DFT results

| formula | space group | system | lab value | method | remark | result |
|---|---|---|---|---|---|---|
| Ba₂SrIn₂ | #12 | - | - | r²SCAN | - | permittivity at 633 nm (ε1) -1.9; permittivity at 633 nm (ε2) 13 |
| magnesium metavanadate | #12 | - | highest zone-centre phonon 925 cm⁻¹ (powder, Raman) | PBEsol | without LO-TO splitting | highest zone-center phonon 1002 cm⁻¹ |
| Sr₂Mg₂Pt₂Si₃Ge | #5 | - | - | PET-MAD-S 1.6 (machine-learned potential) | without LO-TO splitting | highest zone-center phonon 376 cm⁻¹ |
| Sr₂CmRuO₆ | #14 | - | - | r²SCAN | - | mean Bader basin volume (Sr) 16.6 Å³; mean Bader basin volume (Cm) 16.2 Å³; mean Bader basin volume (Ru) 9.9 Å³; mean Bader basin volume (O) 13.6 Å³ |
| In₆Se₃S₂ | #166 | - | - | r²SCAN+rVV10 | - | shear modulus 18.4 GPa; Young's modulus 48.3 GPa; Poisson ratio 0.31; density 5.94 g/cm³; hydrostatic bulk modulus 41.9 GPa; universal anisotropy index 0.87 |
| Be2GeSiP4 | I-4 | - | - | r²SCAN | - | energy above hull 0.0 meV/atom; cohesive energy 4.11 eV/atom; density 2.95 g/cm³ |
| SrAlSi₅O₂N₇ | #1 | - | - | r²SCAN | signs depend on the cell's orientation | piezoelectric stress coefficient (e11) 1.26 C/m²; piezoelectric stress coefficient (e12) -0.07 C/m²; piezoelectric stress coefficient (e13) 0.40 C/m²; piezoelectric stress coefficient (e14) -0.84 C/m²; piezoelectric stress coefficient (e15) 0.08 C/m²; piezoelectric stress coefficient (e16) -0.15 C/m² |
| Gd3AmZr4O14 | R-3m | - | - | r²SCAN shifted to the HSE06 gap | - | refractive index at long wavelengths 1.97; electronic permittivity 3.88; refractive index at 589 nm 2.00; birefringence at long wavelengths 0.003; birefringence at 589 nm 0.002; Abbe number 51 |
| Ba3Mg2Au4In2 | P-3m1 | - | - | r²SCAN | - | formation energy -0.6 eV per atom |
| CaPd₄Ga₂Al | #166 | (101̄0) slab, slab thickness = 6.2 Å | - | HSE06 | - | calculated band gap 0.0 eV |
| C₃H₆N₄O₅ | #14 | - | - | r²SCAN+rVV10 | - | electrons per atom (filled shells, C 2p) 2.7; band centre from the valence band top (filled shells, C 2p) -5.39 eV; electrons per atom (filled shells, H 1s) 0.7; band centre from the valence band top (filled shells, H 1s) -5.03 eV; electrons per atom (filled shells, O 2p) 4.4; band centre from the valence band top (filled shells, O 2p) -2.77 eV |
| Cu₂Pd₃O₈ | #12 | - | - | HSE06 | - | calculated least direct gap 2.36 eV |
| Ti₂ZnGe₃ | #38 | - | - | PBEsol | - | bulk modulus 122 GPa |
| Hg2CdZnS4 | I-42m | - | - | an optimally tuned hybrid (PBE-based) | - | tuned share of exact exchange at short range 27.4 %; spread of the Wannier function that it's tuned on 2.47 Å² |
| NpS3 | P21/m | - | - | HSE06 | - | calculated least direct gap 1.35 eV |
| AlIn₂Ga₂As₅ | #8 | - | - | r²SCAN | - | electron effective mass 0.05 electron masses |
| TiTa₂W₃ | #164 | - | - | r²SCAN+SOC | - | formation energy 0.0 eV per atom |
| Co₂Ti₃Al₃ | #123 | - | - | PBEsol | - | lowest optical phonon at the zone centre (negative if imaginary) 96.44 cm⁻¹ |
| CoFe₂PaO₆ | #7 | - | - | r²SCAN+U | - | magnetic moment 0.2 μB per atom |
| CdSb₂O₆ | #162 | hole-type charge carriers | - | r²SCAN+SOC | - | Seebeck coefficient at 600 K (doping 1e+18 per cm³) 869 μV/K; Seebeck coefficient at 600 K (doping 1e+19 per cm³) 671 μV/K; Seebeck coefficient at 600 K (doping 1e+20 per cm³) 473 μV/K; Seebeck coefficient at 600 K (doping 1e+21 per cm³) 276 μV/K |
| Ba₆PtAs₂ | #12 | - | - | r²SCAN+rVV10 | - | electrons per atom (filled shells, Ba 5p) 6.0; band centre from the Fermi level (filled shells, Ba 5p) -14.28 eV; electrons per atom (filled shells, Pt 5d) 9.5; band centre from the Fermi level (filled shells, Pt 5d) -3.07 eV; electrons per atom (filled shells, As 4s) 1.8; band centre from the Fermi level (filled shells, As 4s) -9.71 eV |
| Ca6CuN | C2/m | - | - | r²SCAN+rVV10 | - | states at the Fermi level per eV per atom of its element (Ca 3d) 0.52; states at the Fermi level per eV per atom of its element (Cu 3d) 0.024; states at the Fermi level per eV per atom of its element (N 2p) 0.16 |
| In₃AsTeSe₂ | #8 | - | - | HSE06+SOC | - | undoped Seebeck coefficient (600 K) -611 μV/K; undoped Seebeck coefficient (900 K) -432 μV/K |
| Y₆CO₂N₂ | #12 | - | - | r²SCAN | - | elastic constant (C46) 0.0 GPa |